First-principles data

* YbNiH3 (Pm-3m): r2SCAN g(E_F) 0.43 per eV per atom
* TaPt2Cu (Pmmn): r2SCAN density of states at the Fermi level with spin-orbit coupling 0.36 per eV per atom, atomisation energy per atom including spin-orbit effects 6.06 eV per atom
* ordered PbSe0.5S0.5 (P4/nmm), (2,2) superlattice: GW (G0W0 from r2SCAN) calculated band-gap energy 0.73 eV; vs experiment: PbSe0.5S0.5 (alloy, Fm-3m): band gap 0.33 eV (300 K)
* D022 VAl3 (I4/mmm), for T = 600 K: r2SCAN (remark: metallic, and in good metals electrons carry most of the heat; the lattice part leaves out scattering by electrons, so may be too high) phonon thermal conductivity 19 W m-1 K-1, isotopically pure κ_ph 19 W m-1 K-1, κ_lat (grain size 100 nm) 15 W m-1 K-1, lattice thermal diffusivity 6.8 mm²/s, isochoric volumetric heat capacity 2.75 MJ/(m³ K), mode-heat-capacity-weighted average anharmonic linewidth as a percentage of frequency 0.83